Calculations on iron oxide (Fe₅O₇) in Cm, monoclinic with r²SCAN+U yield an energy of formation of -1.54 eV/atom.
With HSE06, we obtain for a nitrogen interstitial adjacent to sulfur substituting for oxygen (Nᵢ–S_{O}) in baddeleyite-type hafnia (remark: S_O–N_i(-3) may not be converged; S_O–N_i can rearrange into a lower defect; N_i(-3) can rearrange into a lower defect; the host may rearrange around N_i(-3); N_i can rearrange into a lower defect; a level of S_O–N_i may be missing) a binding energy (positive if they attract) (Fermi level at the conduction band's bottom) of 0.33 eV.
Calculations on manganese distannide in Pnnm, orthorhombic with HSE06 (remark: not the ground state; doubtful: it relaxed to a cell whose proportions differ from the given one's by over 8%) yield a volume of 24.5 Å³/atom. In the lab, MnSn2 (I4/mcm) shows a volume of 19.94 Å³/atom (157 K, diffraction).
With r2SCAN, we obtain for Al₂Ag₂S₃O in Pc, monoclinic a hole mass (harmonic mean over directions) of 1.079 m_e, a highest zone-centre vibration of the computed cell of 849.4 cm⁻¹ and an energy of mixing from AgAlO2 and AgAlS2 in the Pna21 structure of 16.95 meV/atom.